DFT results

With PBEsol+DMFT, we obtain for tetragonal FeCo3Ga4 (P4/mmm) an electronic heat capacity coefficient γ of 41.192 mJ/(mol K²).

Calculations on rhombohedral La3RuBi (R3m) with PBEsol+DMFT yield an electronic heat capacity coefficient γ of 10.885 mJ/(mol K²).

Calculations on Mo2C (P-3m1) with PBEsol+DMFT yield an electronic heat capacity coefficient γ of 3.678 mJ/(mol K²). In the lab, Mo2C (Pbcn) shows a Sommerfeld coefficient of 5.61 mJ/(mol K²) (at a low temperature, from the heat capacity, on a polycrystal).

Calculations on orthorhombic TaTiCo2 (Pmmm) (P4/mmm order) with PBEsol+DMFT yield an electronic heat capacity coefficient γ of 20.480 mJ/(mol K²).

With PBEsol+DMFT, we obtain for the orthorhombic VHf3NbC5 (010) surface (Imm2) (4.5 Å film) an electronic heat capacity coefficient γ of 13.94 mJ/(mol K²).

With PBEsol+DMFT, we obtain for the (010) surface of MgRh2Zn3 (P21/m) (6.0 Å film) an electronic heat capacity coefficient γ of 6.786 mJ/(mol K²).

With PBEsol+DMFT, we obtain for orthorhombic MoPt2 (Immm) (at 12 GPa) an electronic heat capacity coefficient γ of 4.437 mJ/(mol K²).

Calculations on cubic Nb6InBi (Pm-3) with PBEsol+DMFT yield an electronic heat capacity coefficient γ of 35.384 mJ/(mol K²).

With PBEsol+DMFT, we obtain for tetragonal V3Se (I-42m) an electronic heat capacity coefficient γ of 15.184 mJ/(mol K²).

With PBEsol+DMFT, we obtain for Ba3CaRu2Se9 (P-3m1) an electronic heat capacity coefficient γ of 32.25 mJ/(mol K²).

With PBEsol+DMFT, we obtain for Co2C (Pnnm) (-2.4% uniaxial strain along [100]) an electronic heat capacity coefficient γ of 8.991 mJ/(mol K²).

With PBEsol+DMFT, we obtain for rhombohedral In2CoNiSb2 (R3m) (+1% biaxial strain in the (10-10) plane) an electronic heat capacity coefficient γ of 6.054 mJ/(mol K²).